DFT results

formula & space group & system & method & remark & result & observed \\
\hline
Rb3SbS2F4 & P3m1 & - & r2SCAN+rVV10 & - & calculated density 3.55 g/cm^3; energy above the lowest-energy combination of other phases 107 meV/atom; energy of cohesion 3.61 eV/atom & - \\
InNaSe₂ & R3̄m & - & PET-OMAD-S (machine-learned potential) & - & formation enthalpy -0.80 eV/atom & - \\
GeSi3O8 & Cmmm & N substituting for O (site 3 of 3), 6.25% N & DFT (PBEsol) & - & calculated largest gap near EF 2.165 eV; calculated HOMO-LUMO gap 0.750 eV & - \\
OTeTh & P4/nmm & - & hybrid DFT (HSE06) & - & calculated minimum direct band gap 0.89 eV & optical gap 1.45 eV (at an unstated temperature, by optical absorption, on a single crystal) \\
I₄SW & I4 & - & hybrid DFT (HSE06) & - & calculated minimum direct band gap 1.35 eV & - \\
ordered SnSe₀.₅Te₀.₅ & P2₁/m & 2D form, 2-layer stack & optB86b-vdW & - & valence band maximum below the vacuum level 4.49 eV & - \\
PbTe₂Tl₂ & R3̄m & - & hybrid DFT (HSE06) & - & calculated minimum direct band gap 0.66 eV & - \\
GeHfO₈TiZr & C2 & - & DFT (r2SCAN) & - & a-axis length 6.944 Å; b lattice parameter 10.47 Å; c-axis lattice parameter 4.910 Å & - \\
LaTaO4 & P-4m2 & - & DFT (PBE) & - & calculated density 8.336 g/cm^3; mean nearest-neighbour distance 2.161 Å; a-axis length 3.633 Å; c-axis lattice parameter 5.792 Å; average distance from the La site to its 4 nearest neighbors 2.292 Å & - \\
HgPd & Cmcm & - & DFT (r2SCAN) & - & calculated density 14.04 g/cm^3; energy above the lowest-energy combination of other phases 51 meV/atom; energy of cohesion 2.46 eV/atom; DOS at EF 0.30 per eV per atom & HgPd (potarite, P4/mmm): density 14.88 g/cm³ (measured on natural mineral) \\
Li₂NiO₃ & C2/m & - & DFT (r2SCAN) & - & calculated minimum direct band gap 1.70 eV & - \\
Ba₂S₄Ta & I4/mmm & - & r2SCAN+rVV10 & - & lowest principal plasma energy 1.97 eV; solar-weighted absorptance of a planar surface 70 %; −Re(ε)/Im(ε) at a wavelength of 633 nm 0.00; R(633 nm) 22 % & - \\
wurtzite Si₀.₅Ge₀.₅ & P6₃mc & (0001) in-plane biaxial strain of +2.4% & DFT (PBE) & - & strain-induced change in total energy 14.19 meV/atom; half-trace of the in-plane stress tensor (compression negative) 4.037 GPa & - \\
GaBAs2 & P-4m2 & - & HSE06@PBE & - & calculated Eg^dir 0.981 eV & - \\
Cl₄Dy₂MgO₂ & P4̄m2 & - & r2SCAN+rVV10 & 4f moments left out & magnetic moment 0.00 Bohr magnetons per atom & - \\
BiBrCl₂O & C2/m & - & r2SCAN+rVV10 & - & V/N 23.7 Å3/atom & - \\
HfSSe & C2/m & 2D form, 2-layer stack & r2SCAN+D3(BJ) & - & energy of cleavage 0.33 J/m² & - \\
B₂K₂O₆Zr & R3̄m & - & DFT (r2SCAN) & - & K0 78 GPa & - \\
α-quartz O₂Si & - & (0001) in-plane biaxial strain of -1.5% & DFT (PBEsol) & - & lowest optical phonon frequency at Γ (imaginary shown as negative) 125.9 cm⁻¹; lattice thermal conductivity (κxx + κyy + κzz)/3 at room temperature 6.428 W m-1 K-1; κph(300 K) perpendicular to the c axis 4.819 W m-1 K-1; κL,c(300 K) 9.646 W m-1 K-1; orientation-averaged phonon thermal conductivity at room temperature for isotopically pure material 6.442 W m-1 K-1 & unstrained O2Si (low-quartz, P3121): thermal conductivity 7.6 W/(m K) (298 K, average over crystal directions); unstrained O2Si (quartz, P3121): thermal conductivity 13 W/(m K) (single crystal, along c, 298 K); unstrained O2Si (α-quartz, P3121): thermal conductivity 6.8 W/(m K) (single crystal, in the basal plane, 273 K) \\
F₂NSc₂ & P3̄m1 & - & r2SCAN+rVV10 & - & lowest principal plasma energy 0.50 eV; solar-weighted absorptance of a planar surface 48 %; −Re(ε)/Im(ε) at a wavelength of 633 nm 0.00; R(633 nm) 59 % & - \\
BiSeI & P2/m & - & r2SCAN+rVV10 & - & calculated density 6.35 g/cm^3; energy of cohesion 2.67 eV/atom & BiSeI (Pnma): density 7.16 g/cm³ (298 K, X-ray) \\
Al5BN6 & P31m & - & PET-OMAD-S (machine-learned potential) & - & longitudinal sound velocity vl (polycrystalline) 10.94 km s⁻¹; isotropic aggregate VS 6.392 km s⁻¹; elastic-constant Debye temperature TD 992.8 K & - \\
AlSb & F4̄3m & - & DFT (PBE) & - & calculated bandgap 1.24 eV & band gap 1.6 eV (zincblende, 0 K) \\
GaInN₃Sc & P3m1 & - & SCAN & - & calculated Eg^dir 2.229 eV & - \\
antifluorite Na₂Te & - & (001) in-plane biaxial strain of -0.8% & PET-OMat-S (machine-learned potential) & - & lattice thermal conductivity (κxx + κyy + κzz)/3 at room temperature 3.073 W m-1 K-1; κph(300 K) perpendicular to the c axis 3.032 W m-1 K-1; κL,c(300 K) 3.156 W m-1 K-1; orientation-averaged phonon thermal conductivity at room temperature for isotopically pure material 3.098 W m-1 K-1 & - \\
Li10AuN3 & P-6m2 & - & r2SCAN+rVV10 & - & formation enthalpy -0.45 eV/atom & - \\
SrRe2N4 & Cmm2 & species: H2O, start: crystal & DFT (r2SCAN) & - & H₂O mass uptake (step 1) 7.0 % & - \\
Li₃NbSe₄ & P4̄3m & - & DFT (PBE) & - & magnetic moment 0.00 Bohr magnetons per atom & - \\
Fe₂Li₄O₉Ti₂ & Cmmm & compare: mixture & PBEsol against the same mixture & - & formation energy with respect to competing phases (PBEsol) 68 meV/atom & - \\
ILu₂Ni₂ & P6₃/mmc & - & r2SCAN+rVV10 & - & calculated density 9.10 g/cm^3; energy above the lowest-energy combination of other phases 76 meV/atom; energy of cohesion 4.76 eV/atom; DOS at EF 0.70 per eV per atom & - \\
Li₂S₃Si & Cmc2₁ & - & hybrid DFT (HSE06) & - & V/N 19.5 Å3/atom & - \\
CCr₃ & Pnma & - & DFT (r2SCAN) & - & V/N 9.7 Å3/atom & - \\